* Sc2Rh4GaAl [No. 123]: DFT-r2SCAN EFG tensor eigenvalue V_zz for Rh 0.04 ×10²¹ V/m², EFG tensor eigenvalue V_zz for Ga 0.08 ×10²¹ V/m², Ga-site field-gradient asymmetry parameter 0.00, Ga NQCC (absolute value) 0.320 MHz, maximum gallium nuclear quadrupole resonance (NQR) frequency 0.160 MHz, EFG tensor eigenvalue V_zz for Al -0.03 ×10²¹ V/m²
* CaRuSb2 [P4/nmm]: DFT-r2SCAN Ru 4d electron count per atom (filled states) 7.7, occupied Ru 4d band centre relative to E_F -1.97 eV, Sb 5s electron count per atom (filled states) 1.7, occupied Sb 5s band centre relative to E_F -9.35 eV, Sb 5p electron count per atom (filled states) 3.6, occupied Sb 5p band centre relative to E_F -2.92 eV
* hexagonal ZrO (10-10), outermost layer O, subsurface Zr: DFT-r2SCAN mean tensile surface stress (τ_11 + τ_22)/2 -1.1 N/m
* Ba4Zn2Al3 [No. 12]: DFT-r2SCAN B_0 24 GPa
* YB12 [Fm-3m]: r²SCAN, at 300 K with vibrations phonon-corrected volume V at 300 K from the r2SCAN meta-GGA 8.19 A^3/atom [measured: volume = 8.11 Å³/atom (diffraction)]
* HgP2 [R3m]: r²SCAN+rVV10 shifted to the HSE06 gap n(0) 4.15, optical dielectric constant 17.3, n at 589 nm 3.36, birefringence in the long-wavelength limit 0.923, Δn at 589 nm 0.071, direct absorption onset at α = 1 μm⁻¹ 1.05 eV
* cubic Ba3SnO (110) on a monoclinic As2Se3 (010) substrate: r²SCAN+rVV10 minimum atom–atom distance between film and substrate 2.62 Å, interfacial dipole -2.53 eV
* cubic ZnS (110) on a cubic GaP (110) substrate: r²SCAN+rVV10 interfacial work of separation 1.66 J/m^2, d_min across the interface 2.32 Å, interfacial dipole -0.06 eV
* CsSi (112) [No. 142]: DFT-r2SCAN surface formation energy 0.2 J/m^2
* amorphous germanium-silicon-arsenic-tellurium (20 at.% Ge, 10 at.% Si, 27 at.% As and 43 at.% Te): a learned potential dens. 4.891 g/cm^3, atomic density (N) 31.867 atoms/nm³, mean number of nearest neighbours per atom 2.920
* Ca2Cu2Zn3 [C2/m]: DFT-r2SCAN B_0 59 GPa
* ordered InSb0.5As0.5 [No. 123]: PET-OMAD-S (machine-learned potential) maximum zone-centre vibrational frequency of the computational cell 160.6 cm^-1, alloy formation enthalpy from the Fm-3m parent compounds InAs and InSb 37.06 meV per atom
* LaAg2PuO2Se2 [No. 99]: DFT-r2SCAN conduction-band effective mass parallel to the ab plane 1.9 m_0, effective mass of electrons along the crystallographic c axis 30 m_0
* Ti5NiSb2 [No. 140]: DFT-r2SCAN J_s 0.21 T, Fermi-level spin polarization -30 %
* amorphous Al2HfO5, Nb substitutional on Al, averaged over sites: DFT-HSE06 (remark: this method failed its lab check; a learned potential made the glass) (2+/+) thermodynamic transition level above the valence band edge 3.20 eV, (2+/+) thermodynamic transition level below the conduction band edge 2.53 eV, (+/0) thermodynamic transition level above the valence band edge 4.19 eV, (+/0) thermodynamic transition level below the conduction band edge 1.54 eV, (0/-) thermodynamic transition level above the valence band edge 4.78 eV, (0/-) thermodynamic transition level below the conduction band edge 0.95 eV
* TaNiGe2 [No. 123]: DFT-r2SCAN resistivity–mean free path product in the basal plane 6.170 10⁻¹⁶ Ω m², ρ × λ parallel to the c axis 20.69 10⁻¹⁶ Ω m²